tetragonal LaB$_2$C$_2$ (space group I4/mcm) was studied in DFT-r2SCAN, where its hull distance equals 0.0 meV per atom, its cohesive energy equals 6.83 eV atom⁻¹, its density of states at the Fermi level equals 0.16 per eV per atom, its unrenormalised electronic heat capacity coefficient equals 1.85 mJ/(mol K²) and its density equals 5.27 g cm⁻³.
tetragonal Sr$_2$Eu$_2$SbAsO (space group I4mm) was studied in r2SCAN+rVV10, where its hull distance equals 3 meV per atom, its cohesive energy equals 4.37 eV atom⁻¹, its density of states at the Fermi level equals 0.07 per eV per atom, its unrenormalised electronic heat capacity coefficient equals 1.26 mJ/(mol K²), its density equals 5.91 g cm⁻³ and its spin-orbit-corrected formation energy per atom equals -1.891 eV atom⁻¹.
Within DFT-r2SCAN, Fe2Rh (space group I4/mmm) is found to have a hull distance of 3 meV per atom, a cohesive energy of 5.12 eV atom⁻¹, a density of states at the Fermi level of 0.50 per eV per atom, an unrenormalised electronic heat capacity coefficient of 3.57 mJ/(mol K²) and a density of 9.24 g cm⁻³.
Within DFT-r2SCAN, rhombohedral Y$_4$PdAg$_2$Ga (space group R$\bar{3}$m) is found to have a hull distance of 23 meV per atom, a cohesive energy of 4.20 eV atom⁻¹, a density of states at the Fermi level of 0.63 per eV per atom, an unrenormalised electronic heat capacity coefficient of 11.84 mJ/(mol K²) and a density of 6.76 g cm⁻³.
Within DFT-r2SCAN, hexagonal LaZnIn (space group P6$_3$mc) is found to have a hull distance of 0.0 meV per atom, a cohesive energy of 3.20 eV atom⁻¹, a density of states at the Fermi level of 0.10 per eV per atom, an unrenormalised electronic heat capacity coefficient of 0.69 mJ/(mol K²) and a density of 6.85 g cm⁻³.
orthorhombic YFeGe$_3$ (space group Cmcm) was studied in DFT-r2SCAN, where its hull distance equals 166 meV per atom, its cohesive energy equals 4.36 eV atom⁻¹, its density of states at the Fermi level equals 0.30 per eV per atom, its unrenormalised electronic heat capacity coefficient equals 3.55 mJ/(mol K²) and its density equals 6.75 g cm⁻³.
orthorhombic ZrMnP (space group Pnma) was studied in DFT-r2SCAN, where its hull distance equals 0.0 meV per atom, its cohesive energy equals 5.20 eV atom⁻¹, its density of states at the Fermi level equals 0.27 per eV per atom, its unrenormalised electronic heat capacity coefficient equals 1.89 mJ/(mol K²) and its density equals 6.62 g cm⁻³.
Within DFT-r2SCAN, PdAu3 (space group Pmmn) is found to have a hull distance of 13 meV per atom, a cohesive energy of 3.67 eV atom⁻¹, a density of states at the Fermi level of 0.28 per eV per atom, an unrenormalised electronic heat capacity coefficient of 2.68 mJ/(mol K²), a density of 17.17 g cm⁻³ and a spin-orbit-corrected formation energy per atom of -0.087 eV atom⁻¹. As measured, PdAu3 (alloy, Fm-3m) has a formation enthalpy of -32 kJ/mol (298 K, direct reaction calorimetry).
Cu3Ga (space group P63/mmc) was studied in DFT-r2SCAN, where its hull distance equals 0.0 meV per atom, its cohesive energy equals 3.74 eV atom⁻¹, its density of states at the Fermi level equals 0.30 per eV per atom, its unrenormalised electronic heat capacity coefficient equals 2.84 mJ/(mol K²) and its density equals 8.91 g cm⁻³.
orthorhombic La$_3$Ir$_2$Ga$_3$ (space group Cmcm) was studied in DFT-r2SCAN, where its hull distance equals 35 meV per atom, its cohesive energy equals 5.12 eV atom⁻¹, its density of states at the Fermi level equals 0.72 per eV per atom, its unrenormalised electronic heat capacity coefficient equals 13.68 mJ/(mol K²), its density equals 9.10 g cm⁻³ and its spin-orbit-corrected formation energy per atom equals -0.801 eV atom⁻¹.
Within DFT-r2SCAN, Ta3PtN (space group Cmcm) is found to have a hull distance of 57 meV per atom, a cohesive energy of 7.71 eV atom⁻¹, a density of states at the Fermi level of 0.55 per eV per atom, an unrenormalised electronic heat capacity coefficient of 6.45 mJ/(mol K²), a density of 16.98 g cm⁻³ and a spin-orbit-corrected formation energy per atom of -0.848 eV atom⁻¹.
Within DFT-r2SCAN, Ca4RhP (space group P4/mmm) is found to have a hull distance of 81 meV per atom, a cohesive energy of 3.53 eV atom⁻¹, a density of states at the Fermi level of 0.63 per eV per atom, an unrenormalised electronic heat capacity coefficient of 8.88 mJ/(mol K²) and a density of 2.99 g cm⁻³.
rhombohedral Sc$_4$Ni$_2$Pd (space group R$\bar{3}$m) was studied in DFT-r2SCAN, where its hull distance equals 68 meV per atom, its cohesive energy equals 4.70 eV atom⁻¹, its density of states at the Fermi level equals 0.71 per eV per atom, its unrenormalised electronic heat capacity coefficient equals 11.83 mJ/(mol K²) and its density equals 5.30 g cm⁻³.
DyRu2Ge2 (space group I4/mmm, tetragonal) was studied in DFT-r2SCAN, where its hull distance equals 0.0 meV per atom, its density of states at the Fermi level equals 0.43 per eV per atom, its unrenormalised electronic heat capacity coefficient equals 5.10 mJ/(mol K²) and its density equals 9.65 g cm⁻³.
monoclinic Ba$_2$CuRhO$_6$ (space group C2/m) was studied in DFT-r2SCAN, where its hull distance equals 32 meV per atom, its cohesive energy equals 4.76 eV atom⁻¹, its density of states at the Fermi level equals 0.33 per eV per atom, its unrenormalised electronic heat capacity coefficient equals 7.8 mJ/(mol K²) and its density equals 6.66 g cm⁻³.
monoclinic Pd$_7$InBi$_2$Sb$_2$ (space group C2/m) was studied in DFT-r2SCAN, where its hull distance equals 72 meV per atom, its cohesive energy equals 3.75 eV atom⁻¹, its density of states at the Fermi level equals 0.39 per eV per atom, its unrenormalised electronic heat capacity coefficient equals 10.9 mJ/(mol K²), its density equals 10.22 g cm⁻³ and its spin-orbit-corrected formation energy per atom equals -0.344 eV atom⁻¹.